{"formula": "CoAgPO4 (P-1, 28 atoms per cell, diffraction)", "source": "measured", "volume of the unit cell [Å³]": 323}
{"formula": "SnTe (NaCl type (B1), Fm-3m, 8 atoms per cell)", "source": "measured", "volume of the unit cell [Å³]": 248}
{"formula": "Y3Fe5O12 (Ia-3d, 160 atoms per cell, diffraction)", "source": "measured", "volume of the unit cell [Å³]": 1890}
{"formula": "CeSF (P4/nmm, Z = 2, diffraction)", "source": "measured", "volume of the unit cell [Å³]": 111}
{"formula": "C3N2SCl (P21/c, Z = 4, 293 K, diffraction)", "source": "measured", "volume of the unit cell [Å³]": 435}
{"formula": "Sr2FeReO6 (I4/m, 20 atoms per cell, powder, X-ray diffraction)", "source": "measured", "volume of the unit cell [Å³]": 244}
{"formula": "Cd4SiSe6 (Cc, 44 atoms per cell, diffraction)", "source": "measured", "volume of the unit cell [Å³]": 1140}
{"formula": "Al4Bi2O9 (Pbam, Z = 2, diffraction)", "source": "measured", "volume of the unit cell [Å³]": 356}
{"formula": "EuCl2 (CaF2 type, Fm-3m, Z = 4, metastable precipitates in NaCl crystal, X-ray diffraction)", "source": "measured", "volume of the unit cell [Å³]": 338}
{"formula": "BaCuSe2O6 (Pmn21, 40 atoms per cell, diffraction)", "source": "measured", "volume of the unit cell [Å³]": 629}
{"formula": "Cu2V2O7 (alpha, orthorhombic, Fdd2, 88 atoms per cell, ceramic, 300 K, powder XRD)", "source": "measured", "volume of the unit cell [Å³]": 1120}
{"formula": "ZnFe2O4 (spinel, Fd-3m, Z = 8, powder, 1433 K, in ZnO/ZnFe2O4 mixture from heated natural sphalerite, XRD Rietveld)", "source": "measured", "volume of the unit cell [Å³]": 621}
{"formula": "NaClO4 (F-43m, Z = 4, diffraction)", "source": "measured", "volume of the unit cell [Å³]": 381}
{"formula": "ErGe2Pt (Immm, 32 atoms per cell, diffraction)", "source": "measured", "volume of the unit cell [Å³]": 600}
{"formula": "NiFe2O4 (spinel, Fd-3m, 56 atoms per cell, ceramic, ferrite phase in PZT composite, X-ray diffraction)", "source": "measured", "volume of the unit cell [Å³]": 576}
{"formula": "CoTa2O6 (trirutile, P42/mnm, Z = 2)", "source": "measured", "volume of the unit cell [Å³]": 205}
{"formula": "Sc2W3O12 (Pbcn, Z = 4, diffraction)", "source": "measured", "volume of the unit cell [Å³]": 1220}
{"formula": "LiEuPS4 (I41/acd, Z = 16, diffraction)", "source": "measured", "volume of the unit cell [Å³]": 2630}
{"formula": "V3Ge (Pm-3n, 8 atoms per cell, diffraction)", "source": "measured", "volume of the unit cell [Å³]": 110}
{"formula": "HoTe (Fm-3m, 8 atoms per cell, diffraction)", "source": "measured", "volume of the unit cell [Å³]": 226}
{"formula": "CdH12C5NCl3 (Cc, 88 atoms per cell, 233 K, diffraction)", "source": "measured", "volume of the unit cell [Å³]": 985}
{"formula": "Na3InP2O8 (P21/c, 56 atoms per cell, 293 K, diffraction)", "source": "measured", "volume of the unit cell [Å³]": 667}
{"formula": "HfNi2Sn (Fm-3m, 16 atoms per cell, diffraction)", "source": "measured", "volume of the unit cell [Å³]": 243}
{"formula": "Ho2Si3Rh (P-62c, Z = 4, diffraction)", "source": "measured", "volume of the unit cell [Å³]": 442}